First-principles data

Compound  Space group  Theory  Remark  Result  lab value
Sr2PCl  R-3m  hybrid DFT (HSE06)  -  calculated minimum direct energy gap 2.32 eV  -
NaC4N3  P-1  hybrid DFT (HSE06)  -  calculated minimum direct energy gap 4.94 eV; bandgap calculated with spin–orbit coupling (SOC) 4.91 eV  -
Ge3Sr7  P63mc, #186  DFT (r2SCAN)  -  calculated minimum direct energy gap 0.43 eV  -
silicon(IV) oxide  Cm, #8  hybrid DFT (HSE06)  -  calculated minimum direct energy gap 7.41 eV; bandgap calculated with spin–orbit coupling (SOC) 7.41 eV  SiO2 (P42/mnm): optical gap = 8.75 eV (single crystal, 290 K, optical absorption threshold); SiO2 (phase not stated): band gap = 9.0 eV (300 K)
CdMgSTe  P3m1, #156  hybrid DFT (HSE06)  -  calculated minimum direct energy gap 1.67 eV; bandgap calculated with spin–orbit coupling (SOC) 1.37 eV  -
KBaLaF6  P-6  hybrid DFT (HSE06)  -  calculated minimum direct energy gap 9.09 eV; bandgap calculated with spin–orbit coupling (SOC) 9.03 eV  -
AgInHfS4  Imma  hybrid DFT (HSE06)  -  calculated minimum direct energy gap 1.56 eV; bandgap calculated with spin–orbit coupling (SOC) 1.55 eV; calculated minimum direct band gap with spin-orbit coupling 1.55 eV  -
B3InO6  Ibam, #72  DFT (r2SCAN)  -  calculated minimum direct energy gap 3.49 eV  -
C3H3Cu3I3N3  Pnma, #62  hybrid DFT (HSE06)  -  calculated minimum direct energy gap 2.03 eV; bandgap calculated with spin–orbit coupling (SOC) 1.82 eV; calculated minimum direct band gap with spin-orbit coupling 1.87 eV  -
Ba2HO6Os  Cm, #8  hybrid DFT (HSE06)  -  calculated minimum direct energy gap 1.49 eV  -
BaFSe  C2/m, #12  GW (G0W0@r2SCAN)  -  calculated minimum direct energy gap 4.07 eV; quasiparticle weight at the valence band maximum 0.80; Z(CBM) 0.81; bandgap calculated with spin–orbit coupling (SOC) 4.00 eV; calculated minimum direct band gap with spin-orbit coupling 4.05 eV  -
NO3S4TaZr3  C2/m, #12  hybrid DFT (HSE06)  -  calculated minimum direct energy gap 2.50 eV; bandgap calculated with spin–orbit coupling (SOC) 2.47 eV  -
C14H16F2N2O3  P-1, #2  hybrid DFT (HSE06)  -  calculated minimum direct energy gap 4.50 eV; bandgap calculated with spin–orbit coupling (SOC) 4.45 eV  -
AsInTeZn  I212121, #24  hybrid DFT (HSE06)  -  calculated minimum direct energy gap 1.10 eV; bandgap calculated with spin–orbit coupling (SOC) 0.89 eV  -
Ga2GeSe  I-42d, #122  r2SCANh  -  calculated minimum direct energy gap 1.34 eV; bandgap calculated with spin–orbit coupling (SOC) 1.25 eV; density 5.12 g/cm^3; energy relative to competing phases -9 meV per atom  -
magnesium gallium sulfide  I-42m, #121  hybrid DFT (HSE06)  -  calculated minimum direct energy gap 3.24 eV; bandgap calculated with spin–orbit coupling (SOC) 3.22 eV  -
InI  Cmcm  r2SCAN0  -  calculated minimum direct energy gap 2.69 eV  -
Na2AgCrBr6  R3  hybrid DFT (HSE06)  -  calculated minimum direct energy gap 2.50 eV  -
C18H38FeN14Ni  P-1, #2  r2SCAN+rVV10  -  calculated minimum direct energy gap 3.46 eV  -
C7H6Cl2N2S  P-1, #2  hybrid DFT (HSE06)  -  calculated minimum direct energy gap 4.28 eV; bandgap calculated with spin–orbit coupling (SOC) 4.17 eV  -
BiMgRb  P4/nmm, #129  hybrid DFT (HSE06)  -  calculated minimum direct energy gap 1.01 eV  -
As2O2S  P1  hybrid DFT (HSE06)  -  calculated minimum direct energy gap 3.55 eV  -
ordered BeTe0.75Se0.25  P-4m2, #115  GW (G0W0@r2SCAN)  -  calculated minimum direct energy gap 3.24 eV; quasiparticle weight at the valence band maximum 0.80; Z(CBM) 0.82; bandgap calculated with spin–orbit coupling (SOC) 2.97 eV; calculated minimum direct band gap with spin-orbit coupling 2.97 eV  -
Na2O8PbRu3  R3m, #160  DFT (r2SCAN)  -  calculated minimum direct energy gap 0.38 eV; bandgap calculated with spin–orbit coupling (SOC) 0.32 eV  -
NpRb3Te6U2  C2/m, #12  hybrid DFT (HSE06)  -  calculated minimum direct energy gap 1.30 eV  -
Ca2O6RhSb  P21/c, #14  hybrid DFT (HSE06)  -  calculated minimum direct energy gap 2.56 eV; bandgap calculated with spin–orbit coupling (SOC) 2.51 eV; calculated minimum direct band gap with spin-orbit coupling 2.51 eV  -
K2Y2SnS6  C2/m  hybrid DFT (HSE06)  -  calculated minimum direct energy gap 2.71 eV; bandgap calculated with spin–orbit coupling (SOC) 2.36 eV; calculated minimum direct band gap with spin-orbit coupling 2.69 eV  -
HfO4Sr2  P42/ncm, #138  DFT (r2SCAN)  -  calculated minimum direct energy gap 4.45 eV; bandgap calculated with spin–orbit coupling (SOC) 4.37 eV  -
BrCl2Ho2N  C2/m, #12  hybrid DFT (HSE06)  4f levels left out  calculated minimum direct energy gap 3.51 eV  -
Al3BC  P63cm, #185  hybrid DFT (HSE06)  -  calculated minimum direct energy gap 1.98 eV  -
Ra2UO3N  Immm  hybrid DFT (HSE06)  -  calculated minimum direct energy gap 3.18 eV  -
BaCsNp2O7  P4/mmm, #123  hybrid DFT (HSE06)  -  calculated minimum direct energy gap 2.34 eV  -